DFT results

CaV2TeO8 in #12 by r2SCAN meta-GGA => ratio of bulk to shear moduli (K/G) 1.86, longitudinal sound velocity 5.25 km/s, S-wave velocity VS 2.94 km/s, vm 3.27 km/s, Debye temp. 397 K, minimum phonon thermal conductivity 1.0 W/(m K)
C4H7LiO2 in #14 by r2SCAN+rVV10 (remark: without LO-TO splitting) => top zone-centre optical mode 3095 1/cm
MgGa2F6 (010) in #15, terminated by 2 F over 2 F and Mg by r2SCAN meta-GGA => computed band gap energy at the crystal face 4.65 eV
UCoP2 in #129 by r2SCAN meta-GGA => ε2 at 0.5 eV excluding the intraband (Drude) term 47, ε2 at 0.75 eV excluding the intraband (Drude) term 48, ε2 at 1 eV excluding the intraband (Drude) term 31, ε2 at 1.25 eV excluding the intraband (Drude) term 25, ε2 at 1.5 eV excluding the intraband (Drude) term 24, ε2 at 2 eV excluding the intraband (Drude) term 19
Fr2AsOF5 in I4mm by r2SCAN meta-GGA => B0 18 GPa
C14H10N2NiO4S4 in #2 by r2SCAN+rVV10 => volume per atom 10.9 Å3/atom [experiment: volume 11.36 Å³/atom (150 K, diffraction)]
Na3Ce2InS6 in #12 by r2SCAN meta-GGA => ΔEf -1.73 eV per atom
a-O75W25, Cl atom occupying an O site, arithmetic mean over sites by r2SCAN meta-GGA (remark: the same calculation in HSE06 failed its lab check; a learned potential made the glass) => (+/0) charge transition level above the VBM 2.51 eV, (0/-) charge transition level above the VBM 2.71 eV, (+/-) charge transition level above the VBM 2.61 eV